Computed values

| Compound | Symmetry | System | Functional | Remark | Result | expt. |
|---|---|---|---|---|---|---|
| zabuyelite (Li2CO3) | - | - | HSE06 | - | calculated bandgap energy 7.26 eV | optical gap = 7.5 eV (roughly, between 7.1 and 7.6 eV by the onset's assumed shape, at 295 K, by reflection electron energy loss spectroscopy) |
| Ga2AlNAs2 | #156 | - | HSE06 | - | DOS near EF (about ±0.4 eV) 0.053 states/eV per atom | - |
| Zr3Co2Ga3 | P-62m | - | HSE06 | - | calculated bandgap energy 0.00 eV | - |
| cubic K2Pt(111) covered by fcc Au(111) | - | - | r²SCAN+rVV10 with HSE06 band edges | this method failed a lab check: a barrier's change between two metals on one substrate | Ec − EF at the interface 0.80 eV; EF − Ev at the interface 1.02 eV | - |
| Mg2Zr2CuAgAu2 | P-4m2 | - | r2SCAN | - | ε1 at 633 nm -0.09; ε″(633 nm) 14 | - |
| Mg2HgZn2Se5 | I-4m2 | - | r²SCAN+rVV10 and r²SCAN | signs depend on the cell's orientation | piezoelectric constant e15 -0.32 C/m2; piezoelectric constant e31 -0.17 C/m2 | - |
| CaYCu2Ga4 | Amm2 | - | r2SCAN | - | ε1 at 633 nm -2.1; ε″(633 nm) 26 | - |
| triclinic CaGe2O5 | - | H_i | r²SCAN with HSE06 band edges | - | (+/-) level relative to the valence band maximum 4.13 eV; (+/-) level's depth below the conduction band minimum 0.50 eV | - |